The first ionization energy of Ir is 8.97 eV.

What is the first ionization energy of Pt? It is 8.96 eV.

Au's first ionization energy is 9.23 eV.

For Hg, the first ionization energy is 10.44 eV.

What is the first ionization energy of Tl? It is 6.11 eV.

For Pb, the first ionization energy is 7.42 eV.